{"compound": "Rb2MnCl5", "space_group": "P4/mmm", "method": "r2SCAN+U+rVV10", "calculated smallest direct gap [eV]": 1.21}
{"compound": "BaMg(CO3)2 (barium magnesium carbonate)", "space_group": "R-3", "method": "hybrid DFT (HSE06)", "calculated smallest direct gap [eV]": 6.27}
{"compound": "alpha-cristobalite silica", "method": "hybrid DFT (HSE06)", "calculated smallest direct gap [eV]": 7.51, "observed": "SiO2 (P42/mnm): optical gap 8.75 eV (single crystal, 290 K, optical absorption threshold)"}
{"compound": "Na2Ga3", "space_group": "I4/mmm", "method": "r2SCAN+rVV10", "calculated smallest direct gap [eV]": 0.53}
{"compound": "KYSiSe4", "space_group": "P2_12_12_1", "method": "r2SCAN+rVV10", "calculated smallest direct gap [eV]": 2.66}
{"compound": "Tl2MgF4", "space_group": "I4/mmm", "method": "hybrid DFT (HSE06)", "calculated smallest direct gap [eV]": 4.70}
{"compound": "KSnAs", "space_group": "R3m", "method": "HSEsol", "calculated smallest direct gap [eV]": 0.99, "calculated density [g/cm³]": 4.19}
{"compound": "MgTi5As2O16", "space_group": "Cmmm", "method": "hybrid DFT (HSE06)", "calculated smallest direct gap [eV]": 3.29}